With r2SCAN+rVV10, we obtain for Ba4P2S in Fd-3m a heat capacity at constant volume (50 K) of 80.5 J/(mol K), a heat capacity at constant volume (100 K) of 132.3 J/(mol K), a heat capacity at constant volume (200 K) of 161.0 J/(mol K), a heat capacity at constant volume (298 K) of 168.0 J/(mol K), a heat capacity at constant volume (600 K) of 172.9 J/(mol K) and a heat capacity at constant volume (1000 K) of 174.3 J/(mol K).

Calculations on Re2O5(SO4)2 in #32 with r2SCAN+rVV10 yield a heat capacity at constant volume (50 K) of 51 J/(mol K), a heat capacity at constant volume (100 K) of 119 J/(mol K), a heat capacity at constant volume (200 K) of 216 J/(mol K), a heat capacity at constant volume (298 K) of 275 J/(mol K), a heat capacity at constant volume (600 K) of 364 J/(mol K) and a heat capacity at constant volume (1000 K) of 398 J/(mol K).

With r2SCAN, we obtain for witherite (BaCO3) in #62 a heat capacity at constant volume (50 K) of 23.5 J/(mol K), a heat capacity at constant volume (100 K) of 50.5 J/(mol K), a heat capacity at constant volume (200 K) of 71.0 J/(mol K), a heat capacity at constant volume (298 K) of 82.5 J/(mol K), a heat capacity at constant volume (600 K) of 104.5 J/(mol K) and a heat capacity at constant volume (1000 K) of 115.5 J/(mol K). Experimentally, it has a heat capacity of 85.2 J/(mol K) (witherite, 295.9 K).

Calculations on MgCrBO4 in Pnma with r2SCAN+U yield a heat capacity at constant volume (50 K) of 4.2 J/(mol K), a heat capacity at constant volume (100 K) of 24.5 J/(mol K), a heat capacity at constant volume (200 K) of 73.5 J/(mol K), a heat capacity at constant volume (298 K) of 107.8 J/(mol K), a heat capacity at constant volume (600 K) of 151.2 J/(mol K) and a heat capacity at constant volume (1000 K) of 165.2 J/(mol K).

With r2SCAN, we obtain for Ca10(PO4)6S in P-3 a heat capacity at constant volume (50 K) of 111 J/(mol K), a heat capacity at constant volume (100 K) of 324 J/(mol K), a heat capacity at constant volume (200 K) of 574 J/(mol K), a heat capacity at constant volume (298 K) of 713 J/(mol K), a heat capacity at constant volume (600 K) of 902 J/(mol K) and a heat capacity at constant volume (1000 K) of 976 J/(mol K).

Calculations on tetragonal PbTiO3 with r2SCAN yield a heat capacity at constant volume (50 K) of 23.5 J/(mol K), a heat capacity at constant volume (100 K) of 49.5 J/(mol K), a heat capacity at constant volume (200 K) of 84.0 J/(mol K), a heat capacity at constant volume (298 K) of 100.5 J/(mol K), a heat capacity at constant volume (600 K) of 117.0 J/(mol K) and a heat capacity at constant volume (1000 K) of 122.0 J/(mol K). As measured, it has a heat capacity of 104.4 J/(mol K) (macedonite, 298.15 K).

Calculations on ZnAlON in #29 with r2SCAN yield a heat capacity at constant volume (50 K) of 10.8 J/(mol K), a heat capacity at constant volume (100 K) of 27.2 J/(mol K), a heat capacity at constant volume (200 K) of 52.8 J/(mol K), a heat capacity at constant volume (298 K) of 69.6 J/(mol K), a heat capacity at constant volume (600 K) of 89.6 J/(mol K) and a heat capacity at constant volume (1000 K) of 96.0 J/(mol K).

Calculations on NaNpO2(CO3) in #31 with r2SCAN yield a heat capacity at constant volume (50 K) of 36.0 J/(mol K), a heat capacity at constant volume (100 K) of 76.8 J/(mol K), a heat capacity at constant volume (200 K) of 117.6 J/(mol K), a heat capacity at constant volume (298 K) of 140.0 J/(mol K), a heat capacity at constant volume (600 K) of 172.8 J/(mol K) and a heat capacity at constant volume (1000 K) of 188.0 J/(mol K).

Calculations on orthorhombic LiGaS2 with r2SCAN yield a heat capacity at constant volume (50 K) of 17.6 J/(mol K), a heat capacity at constant volume (100 K) of 42.0 J/(mol K), a heat capacity at constant volume (200 K) of 74.0 J/(mol K), a heat capacity at constant volume (298 K) of 86.4 J/(mol K), a heat capacity at constant volume (600 K) of 96.0 J/(mol K) and a heat capacity at constant volume (1000 K) of 98.4 J/(mol K). When it is measured, the heat capacity is 90.08 J/(mol K) (300 K, DSC).

With r2SCAN+rVV10, we obtain for YAgTe2 in P-421m a heat capacity at constant volume (50 K) of 54.4 J/(mol K), a heat capacity at constant volume (100 K) of 82.4 J/(mol K), a heat capacity at constant volume (200 K) of 94.8 J/(mol K), a heat capacity at constant volume (298 K) of 97.6 J/(mol K), a heat capacity at constant volume (600 K) of 99.2 J/(mol K) and a heat capacity at constant volume (1000 K) of 99.6 J/(mol K).

Calculations on LaFe3(BO3)4 in #155 with r2SCAN+U yield a heat capacity at constant volume (50 K) of 38 J/(mol K), a heat capacity at constant volume (100 K) of 120 J/(mol K), a heat capacity at constant volume (200 K) of 246 J/(mol K), a heat capacity at constant volume (298 K) of 318 J/(mol K), a heat capacity at constant volume (600 K) of 424 J/(mol K) and a heat capacity at constant volume (1000 K) of 468 J/(mol K).

Calculations on BaTm2NiO5 in #71 with r2SCAN+U yield a heat capacity at constant volume (50 K) of 41.4 J/(mol K), a heat capacity at constant volume (100 K) of 96.3 J/(mol K), a heat capacity at constant volume (200 K) of 158.4 J/(mol K), a heat capacity at constant volume (298 K) of 187.2 J/(mol K), a heat capacity at constant volume (600 K) of 213.3 J/(mol K) and a heat capacity at constant volume (1000 K) of 220.5 J/(mol K).